Values from experiment

| compound | volume of the unit cell, experimental |
|---|---|
| Cu2FeSnS4 (tetragonal, I-42m, Z = 2) | 319.4 Å³, or 19.96 Å³ per atom |
| C8H5NiS3Se2 (P21, Z = 2, 293 K, diffraction) | 568.8 Å³, or 14.97 Å³ per atom |
| ThMnSe3 (Cmcm, 20 atoms per cell, diffraction) | 479 Å³, or 23.95 Å³ per atom |
| Ba6Nd2Ti4O17 (12H, P63/mmc, 58 atoms per cell) | 930.9 Å³, or 16.05 Å³ per atom |